Calculated properties

We ran r2SCAN+U on Sr$_{3}$LaMn$_{2}$Ti$_{2}$O$_{12}$ in #1 and found that its energy above the hull (EAH) is 10 meV atom⁻¹ and its calculated density is 5.65 g/cm^3.
When AgTiO(PO$_{4}$) in #52 (non-spin-polarized) is calculated with r2SCAN+rVV10, the calculated density is 4.32 g/cm^3 and the cohesive energy is 5.62 eV per atom.
We ran r²SCAN on CaNdAlO$_{4}$ in #107 and found that its formation energy is -3.5 eV per atom.
We ran LDA on portlandite (Ca(OH)$_{2}$) and found that its single-crystal elastic constant C33 is 72.8 GPa, its single-crystal elastic constant C44 is 14.7 GPa and its single-crystal elastic constant C66 is 39.2 GPa. In experiments on Ca(OH)2 (P-3m1), the C33 is 33.6 GPa (portlandite, single crystal, Brillouin spectroscopy), the C44 is 12 GPa (single crystal, Brillouin scattering) and the C66 is 36.3 GPa (single crystal, Brillouin scattering).
When EuNpO$_{4}$ in #166 is calculated with r2SCAN+U, the perceptual lightness L* is 54, the a* is 5, the CIELAB b* is 2 and the chroma in the CIE L*a*b* colour space is 5.
We ran HSE06 on the complex formed by oxygen replacing phosphorus and nitrogen replacing phosphorus (OP–NP) in GaP and found that its pair binding energy (Fermi energy at the valence band edge, energy cost of separating the pair) is 0.18 eV, its pair binding energy (Fermi energy at mid-gap, energy cost of separating the pair) is 0.18 eV, its pair binding energy (Fermi energy at the conduction band edge, energy cost of separating the pair) is 0.35 eV and its pair binding energy (neutral pair from neutral constituents, energy cost of separating the pair) is 0.26 eV.
When K2Tl3InCl6 in C2 (on the lattice of K2Tl3InBr6) is calculated with DD-RSH-CAM+SOC, the theoretical minimum direct band gap is 4.747 eV.
We ran r2SCAN with HSE06 band edges on magnesium replacing calcium (MgCa) in Ca$_{4}$(CN$_{2}$)N$_{2}$ in #62 (Wyckoff 4c, x = 0.11, y = 0.25, z = 0.17, in the chemical potential limit that most favors the defect) and found that its formation energy (E$_{F}$ = E$_{g}$/2) is 0.10 eV.
When BaCo$_{2}$P$_{2}$ in #139 is calculated with r²SCAN, the reflectance at 450 nm is 34 %, the reflectance at 550 nm is 37 %, the reflectance at 633 nm is 40 % and the reflectance at 650 nm is 41 %.
When the (111) surface of BaSc$_{2}$F$_{8}$ in #5 is calculated with r²SCAN, the γ$_{surf}$ is 0.6 J/m2.
When Li$_{4}$MnFeO$_{6}$ in #5 is calculated with r2SCAN+U, the average Li Bader charge is 0.90 e, the average Mn Bader charge is 1.98 e, the average Fe Bader charge is 1.94 e and the average O Bader charge is -1.25 e.
When Zr$_{2}$Co$_{3}$Cu in #194 is calculated with r2SCAN with spin–orbit coupling, the μ$_{orb}$ of Co (spins ∥ c) is 0.066 Bohr magnetons and the μ$_{orb}$ of Co (spins ∥ a) is 0.077 Bohr magnetons.